{"compound": "2H-MoTe2", "system": "-3% biaxial strain parallel to (0001)", "method": "rev-vdW-DF2", "remark": "without LO-TO splitting", "maximum zone-center phonon frequency (no LO-TO splitting) [cm-1]": 288, "observed": "unstrained MoTe2 (P63/mmc): highest zone-centre phonon 290 cm⁻¹ (micro-Raman)"}
{"compound": "Rb2PbThSe4", "space_group": "P2/m, monoclinic", "method": "r²SCAN+rVV10", "remark": "without LO-TO splitting", "maximum zone-center phonon frequency (no LO-TO splitting) [cm-1]": 172}
{"compound": "B19 WIr", "system": "+1.5% biaxial (100) strain at constant perpendicular cell length", "method": "r2SCAN meta-GGA", "remark": "without LO-TO splitting", "maximum zone-center phonon frequency (no LO-TO splitting) [cm-1]": 170}
{"compound": "TiTa2C2", "space_group": "C2/c, monoclinic", "method": "GGA-PBEsol", "remark": "without LO-TO splitting", "maximum zone-center phonon frequency (no LO-TO splitting) [cm-1]": 727}
{"compound": "Ba2GaTaO6", "space_group": "Fm-3m, cubic", "method": "r²SCAN+D3(BJ)", "remark": "without LO-TO splitting", "maximum zone-center phonon frequency (no LO-TO splitting) [cm-1]": 799}
{"compound": "Ca2MnO3", "space_group": "Immm, orthorhombic", "method": "GGA-PBEsol", "remark": "without LO-TO splitting", "maximum zone-center phonon frequency (no LO-TO splitting) [cm-1]": 658}
{"compound": "Mo3S3Se2Te", "space_group": "P3m1, trigonal", "system": "under uniaxial strain of +0.8% in the [1-100] direction", "method": "r²SCAN+D3(BJ)", "remark": "without LO-TO splitting", "maximum zone-center phonon frequency (no LO-TO splitting) [cm-1]": 452}
{"compound": "CuInTe2", "space_group": "I-42d", "method": "r2SCAN meta-GGA", "remark": "without LO-TO splitting", "maximum zone-center phonon frequency (no LO-TO splitting) [cm-1]": 170}
{"compound": "rhombohedral BaBiO3", "system": "under uniaxial strain of -1.6% in the [0001] direction", "method": "PET-OMat-S (machine-learned potential)", "remark": "without LO-TO splitting", "maximum zone-center phonon frequency (no LO-TO splitting) [cm-1]": 468, "observed": "unstrained BaBiO3 (monoclinic distorted perovskite, C2/m): highest zone-centre phonon 570 cm⁻¹ (Raman scattering)"}
{"compound": "Ga4Al3NAs6", "space_group": "R3m", "method": "PET-MAD-S 1.6 (machine-learned potential)", "remark": "without LO-TO splitting", "maximum zone-center phonon frequency (no LO-TO splitting) [cm-1]": 602}
{"compound": "La2InGe", "space_group": "Amm2, orthorhombic", "method": "GGA-PBEsol", "remark": "without LO-TO splitting", "maximum zone-center phonon frequency (no LO-TO splitting) [cm-1]": 171}
{"compound": "Ti2N2S", "space_group": "I4/mmm, tetragonal", "system": "fixed Hf2N2S cell", "method": "GGA-PBEsol", "remark": "without LO-TO splitting", "maximum zone-center phonon frequency (no LO-TO splitting) [cm-1]": 502}
{"compound": "stannite-type Cu2CdSnTe4", "method": "r²SCAN+rVV10", "remark": "without LO-TO splitting", "maximum zone-center phonon frequency (no LO-TO splitting) [cm-1]": 191, "observed": "highest zone-centre phonon 196 cm⁻¹ (powder, Raman)"}
{"compound": "monoclinic Ag2CO3", "system": "under +0.75% shear between [001] and [010]", "method": "HISS", "remark": "without LO-TO splitting", "maximum zone-center phonon frequency (no LO-TO splitting) [cm-1]": 1617}
{"compound": "ordered In0.75Al0.25As0.5Sb0.5", "space_group": "P3m1, trigonal", "system": "under an applied pressure of 6 GPa", "method": "GGA-PBEsol", "remark": "without LO-TO splitting", "maximum zone-center phonon frequency (no LO-TO splitting) [cm-1]": 357}
{"compound": "Ag(AsF6)F", "space_group": "Imma", "method": "r2SCAN meta-GGA", "remark": "without LO-TO splitting", "maximum zone-center phonon frequency (no LO-TO splitting) [cm-1]": 749}